With LDA, we obtain for SrRh2P2 [No. 139] a D(E) averaged from about 0.2 eV below to about 0.2 eV above E_F of 0.569 states/eV per atom.
Calculations on thallium fluorosilicate (Tl2SiF6) [No. 225] with PBEsol yield a directionally averaged hole effective mass (harmonic mean) of 1.109 m_e.
Calculations on CaSnI4 [No. 25] with HSE06+D3 yield a magnetization M of 0.0 μB per atom.
With PBE, we obtain for YScP2O8 [No. 119] a bulk modulus B of 137 GPa.
With SCAN, we obtain for a Sn dopant on an As site in lithium hexafluoroarsenate(V) (LiAsF6) [No. 148] (1 in 4) a net spin magnetisation per cell of 1 μ_B and a maximum local spin moment of 0.129 μ_B.
Calculations on SrLuScO4 [Cmc21] with DD-r²SCANH with spin-orbit coupling yield a calculated band gap of 5.6 eV.
With r²SCAN+U, we obtain for CeYb3LuO5 [R3m] a largest site-resolved magnetic moment of 0.96 μ_B, a magnetic polarization J of 0.01 T, an unsigned degree of spin polarisation at E_F of 2 % and an energy gain of the FM state over the most stable alternative spin configuration of -11 meV per magnetic atom.
Calculations on Be3PdS4 [No. 131] (temperature: 300, bands: hse06, carriers: holes, doping: 19) with strained cells' levels (r²SCAN, without spin-orbit coupling) yield a DP constant for holes of 0.8 eV.
Calculations on TiTaH4 [P3m1] with r2SCAN yield a magnetization M of 0.0 μB per atom.
With PBEsol+DMFT at 600 K with J = 0.3 eV and a fixed double counting, paramagnetic, we obtain for vanadium(IV) oxide(B) (j: 0.3, double counting: fixed, kelvin: 600) a paramagnetic DMFT band gap of 0.0 eV, a DMFT mass renormalization of 2.6, a DMFT Sommerfeld coefficient per mole of formula units of 24.3 mJ/(mol K²), a maximum persistent local magnetic moment along one axis in the paramagnetic state (DMFT) of 0.9 μ_B and a maximum root-mean-square z component of the instantaneous local moment in DMFT of 1.61 μ_B. In the lab, VO2 (C2/m) shows a band gap of 0.6 eV (give or take 0.1, in a phase that strain holds, at an unstated temperature, by infrared spectroscopy and ellipsometry, on a twinned crystal).
With PBEsol+DMFT at 600 K with a fixed double counting, paramagnetic, we obtain for MnRhIr [No. 99] (double counting: fixed, kelvin: 600) a paramagnetic DMFT band gap of 0.0 eV, a maximum persistent local magnetic moment along one axis in the paramagnetic state (DMFT) of 3.2 μ_B and a maximum root-mean-square z component of the instantaneous local moment in DMFT of 3.48 μ_B.
With r2SCAN, we obtain for Pd2Au2Sn5Bi3 [No. 1] (no spin) a volumetric mass density of 10.08 g cm⁻³, a cohesive energy E_c of 3.29 eV/atom and an electronic density of states at the Fermi level N(E_F) of 0.50 per eV per atom.